Formula & Symmetry & System & Method & Volume [Å³/atom] & experiment \\
\hline
AsCl5 & I41/amd & - & r²SCAN+D3 & 30 & - \\
Mg2NCl & R-3m & - & r2SCAN & 14 & - \\
AlAs3GaIn2P & Pm & - & PBEsol & 25 & - \\
hcp Ru & P63/mmc & - & PBE & 14 & volume 13.55 Å³/atom (diffraction) \\
ordered AlSb0.5As0.5 & P-4m2 & - & PET-OMAD-S (machine-learned potential) & 26 & - \\
ZrVSi2 & P4/mmm & - & SevenNet-l3i5 (machine-learned potential) & 18 & - \\
C2SiTi & P-4m2 & -1.6% (110) biaxial strain & PET-MAD-S 1.6 (machine-learned potential) & 12 & - \\
AlCaGaO4 & P1 & - & HSE06 & 13 & - \\
NaGe6As6 & C2/m & - & r²SCAN+rVV10 & 23 & - \\
PtAg & I41/amd & - & PBEsol & 16 & - \\
SrRhSi & P4/nmm & no spin & r2SCAN & 25 & - \\
Cd2MgMnTe4 & I-42m & - & r²SCAN+rVV10 & 33 & - \\
graphite (C) & P6_3/mmc & - & r²SCAN+rVV10 & 9 & volume 8.82 Å³/atom (diffraction) \\
rock salt CTi & - & - & PBE & 10 & volume 10.13 Å³/atom (diffraction) \\
As2ClO4Y & P2/c & - & r²SCAN+D4 & 15 & - \\
Ta4V3 & P6/mmm & - & r2SCAN & 16 & - \\
orthorhombic NiO3Y perovskite & - & - & r2SCAN & 10 & - \\
rutile IrO2 & - & - & PBEsol & 11 & volume 10.68 Å³/atom (diffraction) \\
BiS3Sb & P2_1/m & - & r2SCAN & 26 & - \\
H4N2V5 & I4/mmm & - & PBE & 8 & - \\
MoN4Sc2 & Fd-3m & - & r2SCAN & 12 & - \\
As4Ni8TiZr & Cmmm & - & PBEsol & 13 & - \\
B2CaO4 & C2 & - & r2SCAN & 11 & B2CaO4 (Pccn): volume 10.35 Å³/atom (diffraction) \\
FeLi2O4Si & Imma & - & r²SCAN+U & 11 & FeLi2O4Si (Pmn21): volume 10.44 Å³/atom (diffraction) \\